Simulation summary

compound; space group; system; theory; remark; result; experiment
Rb2NaRhF6 (rubidium sodium rhodium fluoride); No. 225; -; DFT-PBEsol; without LO-TO splitting; highest zone-center phonon 542 cm⁻¹; -
KN3; P3121; -; PBE0; -; formation energy -0.04 eV per atom; KN3 (I4/mcm): formation enthalpy -0.33 kcal/mol
Li2AgBiSe3; P-1; -; r²SCAN+rVV10; -; "largest Brillouin figure n⁷p²/ρv 1536.9 10⁻⁹ m² s/kg; change of the mean refractive index with pressure 12.62 10⁻³ per GPa; largest stress-optic coefficient 50.04 per TPa; largest acousto-optic figure of merit for longitudinal sound 29.8 10⁻¹⁵ s³/kg"; -
MoRuCo2 intermetallic; No. 123; with the lattice vectors of TaRuCo2; SevenNet-l3i5 (machine-learned potential); -; lowest optical phonon at the zone centre (negative if imaginary) -95.91 cm⁻¹; -
HfBe2; P6/mmm; (11-22) surface; DFT-r2SCAN; -; surface energy 2.42 J/m²; -
Ca3Cu2Mn3O12 (calcium copper manganese oxide); No. 1; -; r²SCAN+U; -; formation energy -2.04 eV per atom; -
BeC7N2; No. 119; -; r²SCAN, of the electrons alone; -; "refractive index 2.301; birefringence 0.046"; -
β-cristobalite SiO2; No. 122; -; PBEsol+D3; doubtful: it relaxed to a cell whose proportions differ from the given one's by over 8%; volume 13.0 Å³ per atom; SiO2 (P3221): volume 12.58 Å³/atom (298 K, diffraction)
LiBaSb (lithium barium antimonide); No. 189; -; HSEsol; -; calculated band gap 1.14 eV; -
Rb2K7Cl11 (rubidium potassium chloride); No. 10; -; r²SCAN+rVV10; -; volume 33.1 Å³ per atom; -
Al3P2As; No. 44; -; TPSS; doubtful; electron effective mass 0.32 electron masses; -
Cu2O; Pn-3m; +0.5% biaxial strain in the (001) plane; DFT-PBEsol; without LO-TO splitting; highest zone-center phonon 655 cm⁻¹; unstrained Cu2O (cuprite, Pn-3m): highest zone-centre phonon 605 cm⁻¹ (single crystal, infrared reflectance with Kramers-Kronig transformation)